When tetragonal Cu2S (P43212) (temperature: 900, bands: hse06, carriers: electrons, doping: 19) is calculated with AMSET (r2SCAN's bands fitted to HSE06's, with spin-orbit coupling), the Fröhlich scattering fraction for electrons in the impurity-free crystal at 900 K is 89 %, the Fröhlich scattering rate for electrons in the pristine material at 900 K is 47.4 per ps, the AMSET n-type conductivity at 900 K for n = 10¹⁹ cm⁻³ is 268 S/cm and the Seebeck coefficient calculated with AMSET at 900 K and an electron concentration of 10¹⁹ cm⁻³ is -260 μV/K. When triclinic RuMo2Se4 (P1) is calculated with r2SCAN meta-GGA, the average Bader charge of Ru is 0.26 e, the average Bader charge of Mo is 0.97 e and the average Bader charge of Se is -0.55 e. When hexagonal Li2Au2GaGe (P-6m2) is calculated with r2SCAN meta-GGA, the Bader volume averaged over Li sites is 3.6 Å³, the Bader volume averaged over Au sites is 27.3 Å³, the Bader volume averaged over Ga sites is 17.0 Å³ and the Bader volume averaged over Ge sites is 19.1 Å³. When V5Mn6Si (Cmmm) is calculated with r2SCAN meta-GGA, the C44 is 104 GPa, the C55 is 103 GPa and the C66 is 65.2 GPa. When orthorhombic SrLaPt2Ge4 (Amm2) is calculated with r2SCAN meta-GGA, the real relative permittivity (n² − k²) at 633 nm is 1.3 and the imaginary part of the dielectric constant at a wavelength of 633 nm is 13. When monoclinic Tl5Ce2Br12 (C2/m) is calculated with r2SCAN+U, the shortest Ce–Br distance is 2.85 Å and the shortest Tl–Br distance is 2.97 Å. When LiEuBi (Pnma) is calculated with HSE06 hybrid DFT, the computed direct band gap is 0.32 eV. When Ti6MnRh5 (Cmmm) is calculated with r2SCAN meta-GGA, the ΔE_f is -0.70 eV/atom. We ran r2SCAN meta-GGA on rhombohedral Zr6OS (R-3) and found that its average Bader charge of Zr is 0.57 e, its average Bader charge of O is -1.52 e and its average Bader charge of S is -1.90 e. We ran HSE06 hybrid DFT on wurtzite-derived Zn3MoN4 and found that its computed E_gap is 3.30 eV. When CdAs2 (I4122) (-3% biaxial strain in the (110) plane) is calculated with r2SCAN meta-GGA, the average volume per atom is 24.4 Å³ per atom. When trigonal HfAl4C4 (P-3m1) is calculated with DFT-LDA, the bulk elastic modulus is 193 GPa. When crystalline Os3Ru/amorphous ZrO2, with 4.5 O/nm² at the interface is calculated with r2SCAN with HSE06 band edges (remark: a learned potential made the glass; doubtful), the Schottky barrier Φ_p is 2.977 eV. We ran r2SCAN meta-GGA on Fe3Ge (P63/mmc) and found that its largest site-resolved magnetic moment is 2.72 μ_B, its saturation magnetization is 1.83 T, its Fermi-level spin polarization magnitude is 12 % and its FM stabilisation energy against the most favourable competing order is 125 meV per magnetic atom. Experimentally, Fe3Ge (Pm-3m) has an ordered moment of 2.2 μB (for Fe, by magnetisation measurements). Experimentally, Fe3Ge (hexagonal, P63/mmc) has a saturation moment per atom of 1.5 μB. When holes in Ag3VSe2S2 (Cmm2) is calculated with r2SCAN + SOC (remark: The undoped crystal's own electrons and holes change the coefficient by 10 μV/K or more up to 10¹⁸ per cm³ at 600 K and up to 10¹⁹ at 900 K, and the second set's often at heavier doping and lower temperature too. Those values hang on the gap, and on giving electrons and holes the same relaxation time. r2SCAN usually makes a gap too narrow. HSE06 gives these bands a gap of 1.57 eV), the maximum S²σ/τ at 300 K is 15 ×10¹⁰ W/(m K² s), the maximum S²σ/τ at 600 K is 40 ×10¹⁰ W/(m K² s) and the maximum S²σ/τ at 900 K is 59 ×10¹⁰ W/(m K² s). We ran r2SCAN+rVV10 on orthorhombic Sr6RhPt (Amm2) and found that its real relative permittivity (n² − k²) at 633 nm is -4.6 and its imaginary part of the dielectric constant at a wavelength of 633 nm is 11.